DFT (r2SCAN) predicts that trigonal PbMn2F6 (P-31m, no. 162) (↑↓↑↓ spin stacking of (0001) planes) has a volume of 15 Å³/atom.

DFT (r2SCAN) gives orthorhombic TiAgIn (Cmcm, no. 63) a volume of 19 Å³/atom.

LAK predicts that cubic PtCu (Pm-3m, no. 221) has a volume of 14 Å³/atom.

r2SCAN+rVV10 gives Cu2WS4 (P-42m) a volume of 21 Å³/atom.

DFT (r2SCAN) gives Na2NpO4 (Pbam) a volume of 14 Å³/atom.

SevenNet-0 (machine-learned potential) predicts that tetragonal Ti5Co4Ag (P4/mmm, no. 123) has a volume of 14 Å³/atom.

hybrid DFT (HSE06) predicts that KNiCl3 (Pm-3m) (remark: not the ground state; doubtful) has a volume of 21 Å³/atom. As measured, KNiCl3 (P63cm) has a volume of 23.80 Å³/atom (diffraction).

DFT (r2SCAN) gives tetragonal Ca2MnAsN (P4/mmm, no. 123) a volume of 19 Å³/atom.